First-principles data

r2SCAN meta-GGA run on tetragonal Ni12ZnSn3 (P4/mmm, #123) finished: states at Fermi level with spin-orbit coupling = 0.64 per eV per atom
r2SCAN meta-GGA run on monoclinic Sr4O(SeO3)Se2 (Pm, #6) finished: elastic constant (C46) = 1.0 GPa
r2SCAN meta-GGA run on Cu4InP10 (R3m) finished: absorption of a small sphere in water (400 to 700 nm) = 5.2 μm²/μm³, absorption of a small sphere in water (700 to 1350 nm) = 2.5 μm²/μm³
r2SCAN+rVV10 run on glassy Hf0.88Si0.12O0.8N0.8 (remark: a learned potential made the glass; this method failed its lab check; its conductivities tend to be low) finished: Allen-Feldman thermal conductivity at 300 K = 0.781 W/(m K), thermal diffusivity at 300 K = 0.319 mm²/s
r2SCAN+U run on Ba4Sn3VO12 (I4/mmm) finished: electron density of states mass = 10 m_e, effective density of conduction states at 300 K = 8.4e+20 per cm³, distance to the next conduction band of its spin = 0.00 eV, distance to the conduction bottom of the other spin = 0.56 eV, hole mass = 4.4 m_e, hole density of states mass = 2.4 m_e
r2SCAN+rVV10 with HSE06 band edges run on P-3m1 CaI2(0001) on P-3m1 Mg3Sb2(0001), fit 2 finished: valence offset (film less substrate) = -3.63 eV, conduction offset (film less substrate) = 0.129 eV
rVV10 run on rhombohedral Cu2TeI6 (R-3, #148) (remark: without LO-TO splitting) finished: highest zone-center phonon frequency = 177 cm⁻¹
r2SCAN meta-GGA run on Na5AlO4 (Pbca) finished: volume = 13.2 Å³ per atom [experimental value: volume = 13.29 Å³/atom (diffraction)]
r2SCAN meta-GGA run on orthorhombic NiIr5 (Cmmm, #65) finished: sizes of spin moments (with spin-orbit coupling, Ni) = 0.57 μB, net spin moment (with spin-orbit coupling) = 1.09 μB per formula unit
r2SCAN meta-GGA run on rhombohedral CuTaN2 (R-3m, #166) finished: density = 10.56 g/cm³, mean distance to the nearest neighbour = 2.159 Å, lattice constant a = 3.137 Å, lattice constant c = 15.09 Å, mean distance from the Cu site to its 6 nearest neighbours = 2.311 Å [experimental value: a = 3.136, c = 17.438 Å (293 K, diffraction)]
r2SCAN meta-GGA run on rhombohedral Hf2CuZn16 (R3m, #160) finished: formation energy = -0.13 eV per atom
r2SCAN+rVV10 run on monoclinic Pb5CdBr12 (C2/m, #12) finished: electrons per atom (filled shells, Pb 6s) = 2.0, band centre from the valence band top (filled shells, Pb 6s) = -6.34 eV, electrons per atom (filled shells, Pb 6p) = 1.4, electrons per atom (filled shells, Cd 4d) = 10, band centre from the valence band top (filled shells, Cd 4d) = -7.34 eV, electrons per atom (filled shells, Br 4p) = 5.4
HSE06 with spin–orbit coupling run on monoclinic Sr2ZnSbN (P21/m, #11), electron carriers finished: Seebeck coefficient at 600 K (doping 1e+18 per cm³) = -665 μV/K, Seebeck coefficient at 600 K (doping 1e+19 per cm³) = -467 μV/K, Seebeck coefficient at 600 K (doping 1e+20 per cm³) = -272 μV/K, Seebeck coefficient at 600 K (doping 1e+21 per cm³) = -97 μV/K
r2SCAN+rVV10 run on rhombohedral MgSeO3·6H2O (R3, #146) finished: elastic constant (C15) = -2.4 GPa
the RPA on formation and cohesion (on r2SCAN's orbitals) run on In(NO2)3 (R-3) finished: cohesive energy by the RPA = 3.48 eV per atom
r2SCAN meta-GGA run on cubic Ca3InO (Pm-3m, #221), (110) surface plane finished: surface energy = 0.89 J/m²
r2SCAN with HSE06's shift run on glassy Zr0.69Mg0.31O1.167N0.349 (remark: a learned potential made the glass) finished: calculated Tauc gap = 3.706 eV, refractive index at 633 nm = 2.247
r2SCAN meta-GGA run on orthorhombic SrAg3In (Imma, #74) finished: formation energy = -0.21 eV per atom
r2SCAN meta-GGA run on tetragonal LaNiBi2 (P4/nmm, #129) finished: lowest optical phonon at the zone centre (negative if imaginary) = -41.65 cm⁻¹
r2SCAN meta-GGA run on monoclinic Ce3ONSe2 (C2/m, #12) finished: electron mass (along b) = 1.4 m_e, electron mass (at 17° from [101]) = 2.8 m_e, electron mass (at 9° from [10−1]) = 3.0 m_e
r2SCAN+U run on Fe4O3F5 (P-1) finished: mean Bader basin volume (Fe) = 8.2 Å³, mean Bader basin volume (O) = 13.5 Å³, mean Bader basin volume (F) = 12.4 Å³
HSE06 hybrid DFT run on zinc-blende GaAs (F-43m, #216), zinc–indium complex (ZnGa–InGa) finished: binding energy (positive if they attract) (In_Ga(0) + Zn_Ga(-1) → In_Ga–Zn_Ga(-1)) = 0.00 eV
MACE-MPA-0+D3(BJ) (machine-learned potential) run on ScInNb2S8 (P2) finished: volume = 20.3 Å³ per atom
r2SCAN meta-GGA run on orthorhombic LaOSe (Cmce, #64) finished: highest phonon frequency = 488 cm-1, highest longitudinal phonon frequency at gamma = 487 cm-1, mean phonon frequency = 200 cm-1, Debye temperature of the mean phonon frequency = 383 K, widest phonon gap = 41 cm-1, zero point energy = 37.1 meV/atom